Calculated properties

| formula | space group | system | method | remark | result | observed |
|---|---|---|---|---|---|---|
| MnFeAs | P-62m | - | r2SCAN | - | volume 14.2 Å³ per atom | volume = 13.38 Å³/atom (diffraction) |
| WC-type ZrTe | - | +2.4% uniaxial strain along [0001], other dimensions held | PBEsol | doubtful | DOS within ~0.2 eV of E_F 0.139 states/eV per atom | - |
| RaW3P3 | P63/m | - | r²SCAN, from the Fermi surface | - | average unscreened plasma frequency 1.91 eV | - |
| LiAlSiO4 | Imma | - | r2SCAN | - | volumetric mass density 3.49 g cm⁻³; signed distance to the hull of all other phases (positive above) 103 meV/atom; cohesive energy of the solid 5.97 eV per atom | LiAlSiO4 (eucryptite, R-3): density = 2.66 g/cm³ |
| cubic BaF2 | Fm-3m | - | optB86b-vdW | - | volumetric mass density 4.93 g cm⁻³ | density = 4.88 g/cm³ (single crystal) |
| Ba2La2Rh7 | P-3m1 | - | r2SCAN | - | volumetric mass density 8.69 g cm⁻³; cohesive energy of the solid 4.96 eV per atom; DOS at the Fermi level 0.83 per eV per atom | - |
| rock-salt ZrN | Fm-3m | +3.6% biaxial strain in the (001) plane, other dimensions held | PBEsol | - | electron-phonon resistivity at 300 K 16.3 μΩ-cm | unstrained ZrN (cubic, Fm-3m): resistivity = 21.1 μΩ cm |
| CuAu-ordered In0.5Ga0.5P | P-4m2 | +1% biaxial strain in the (001) plane | MACE-MPA-0 (machine-learned potential) | - | volume 24.0 Å³ per atom | - |